Computed values

At the PBE+D3(BJ) level, CdCl$_{2}$ (cadmium chloride) in R$\bar{3}$m (at 6 GPa) shows a V/N of 21 Å3/atom. In the lab, CdCl2 (R-3m) at ambient pressure shows a volume of 24.94 Å³/atom (diffraction). At the GGA-PBEsol level, Ge$_{2}$Si$_{9}$C in P3m1 (+0.8% biaxial strain in the (0001) plane) shows a V/N of 19 Å3/atom. At the r²SCAN level, Cs2TlAlH6 in Fm-3m shows a mass per unit volume of 4.85 g/cm^3, an energy above the convex hull of competing phases of 62 meV atom⁻¹ and an E$_{coh}$ of 2.31 eV atom⁻¹. At the r²SCAN level, post-perovskite sodium magnesium fluoride shows an ε$_{inf}$ of 1.92, a lowest optical phonon frequency of 110 cm⁻¹, a maximum phonon frequency ω$_{max}$ at Γ (with NAC) of 604 cm⁻¹ and a 1/ε$_{∞}$ − 1/ε_0 of 0.355. According to PBEsol, Si: the Si(001) surface with 1 B, 2 P and 1 H added, structure 5da902 has an E − E$_{start}$ of -0.57 eV. At the GGA-PBE level, the (001) surface of InI in Cmcm (7.0 Å film) shows a VBM depth below vacuum of 5.3 eV. At the r²SCAN+rVV10 level, KMnSb in Cmcm shows a largest site-resolved magnetic moment of 4.23 μ_B, a J$_{s}$ of 0.00 T and a ferromagnetic stabilization energy relative to the lowest competing magnetic order of -293 meV per magnetic atom. As measured, KMnSb (P4/nmm) has an ordered moment of 4 μB (for Mn, give or take 0.1, at 11 K, by neutron diffraction, on a powder). At the r²SCAN+D4 level, LuSI in Pmmn shows a calculated energy gap of 2.9 eV. At the r²SCAN level, elpasolite cesium silver bismuth bromide shows a V/N of 36 Å3/atom. According to r²SCAN, Cs$_{3}$(HF$_{2}$)$_{2}$I in Amm2 has a calculated minimum vertical gap between the valence and conduction bands of 3.97 eV. According to r²SCAN, 4H-BaRuO3 in P63/mmc has a mass per unit volume of 6.97 g/cm^3, an energy above the convex hull of competing phases of -29 meV atom⁻¹, an E$_{coh}$ of 5.42 eV atom⁻¹ and a N(E$_{F}$) of 0.33 per eV per atom. According to PET-OMAD-S+D3(BJ) (machine-learned potential), a two-dimensional crystal of HfSn$_{2}$Se$_{6}$ in C2/m (2 layers) has a cleavage energy E$_{cl}$ of 0.6 J m⁻².